At the SevenNet-l3i5 (machine-learned potential) level, K3H2F (Immm) (remark: without LO-TO splitting) shows a highest zone-center phonon of 704 cm⁻¹. According to GGA-PBEsol, Au2CdSiTe4 (I-42m) (remark: without LO-TO splitting) has a highest zone-center phonon of 327 cm⁻¹. Experimentally, unstrained Ba2CaWO6 (I4/m) has a highest zone-centre phonon of 834 cm⁻¹ (powder, Raman). At the r²SCAN level, Ba2CaWO6 (C2/m) (+2% strain applied along the [001] axis) (remark: without LO-TO splitting) shows a highest zone-center phonon of 821 cm⁻¹. According to vdW-DF-C09, CuHg2InSe4 (I-4) (+1% isotropic strain within the (001) plane) (remark: without LO-TO splitting) has a highest zone-center phonon of 212 cm⁻¹. According to HSE, SrMgPtGe2 (I-4m2) (+2.25% biaxial (001) strain at constant perpendicular cell length) (remark: without LO-TO splitting) has a highest zone-center phonon of 272 cm⁻¹. According to r²SCAN, ZnSeF (C2) (+2.4% biaxial (001) strain at constant perpendicular cell length) (remark: without LO-TO splitting) has a highest zone-center phonon of 500 cm⁻¹. According to r²SCAN, Ba3SrTa2O9 (P6_3/mmc) (remark: has imaginary modes; without LO-TO splitting) has a highest zone-center phonon of 851 cm⁻¹. According to MACE-MPA-0 (machine-learned potential), Cd5SSe3Te (I4mm) (remark: without LO-TO splitting) has a highest zone-center phonon of 210 cm⁻¹. According to r²SCAN, PdSe2F (C222_1) (+1% strain applied along the [100] axis) (remark: without LO-TO splitting) has a highest zone-center phonon of 316 cm⁻¹. According to r²SCAN, Mn(IO3)2 (P2_1) (remark: without LO-TO splitting) has a highest zone-center phonon of 788 cm⁻¹. According to r²SCAN, Cr2Mn3Al (P4/mmm) (-1.5% isotropic strain within the (001) plane) (remark: without LO-TO splitting) has a highest zone-center phonon of 389 cm⁻¹. Experimentally, unstrained BaMoO4 (I41/a) has a highest zone-centre phonon of 892 cm⁻¹ (spontaneous Raman). At the GGA-PBEsol level, scheelite-type BaMoO4 (+1.6% strain applied along the [100] axis) (remark: without LO-TO splitting) shows a highest zone-center phonon of 891 cm⁻¹. At the PBE0+SOC level, CsBaF3 (R3c) (remark: without LO-TO splitting) shows a highest zone-center phonon of 369 cm⁻¹. At the SevenNet-l3i5 (machine-learned potential) level, NbWMo4 (Cmm2) (remark: without LO-TO splitting) shows a highest zone-center phonon of 226 cm⁻¹. At the GGA-PBEsol level, RhCuAl6 (Cmmm) (remark: without LO-TO splitting) shows a highest zone-center phonon of 371 cm⁻¹. According to r²SCAN, Rb3Ag3Sb2 (R-3m) (remark: without LO-TO splitting) has a highest zone-center phonon of 197 cm⁻¹. According to r2SCAN+rVV10, AgCuZnGeTe4 (I-4) (remark: without LO-TO splitting) has a highest zone-center phonon of 223 cm⁻¹. At the GGA-PBEsol level, Li2Sn2BrCl5 (P1) (remark: without LO-TO splitting) shows a highest zone-center phonon of 294 cm⁻¹. At the r2SCAN+U level, NaV2O4 (Pmmn) (remark: has imaginary modes; without LO-TO splitting) shows a highest zone-center phonon of 699 cm⁻¹. According to HSE, KUF6 (R-3) (remark: doubtful; without LO-TO splitting) has a highest zone-center phonon of 616 cm⁻¹. According to r²SCAN, Sr5CaAg4Li2 (C2/m) (remark: without LO-TO splitting) has a highest zone-center phonon of 276 cm⁻¹. According to MACE-MPA-0 (machine-learned potential), Zr4ZnCdS (P-1) (remark: without LO-TO splitting) has a highest zone-center phonon of 373 cm⁻¹. At the r2SCAN+U level, FeIn(BO3)2 (R-3) (remark: without LO-TO splitting) shows a highest zone-center phonon of 1236 cm⁻¹. At the SG4 level, L12 Pd3Sn (Pm-3m) (+1.5% biaxial strain in the (111) plane) (remark: without LO-TO splitting) shows a highest zone-center phonon of 205 cm⁻¹.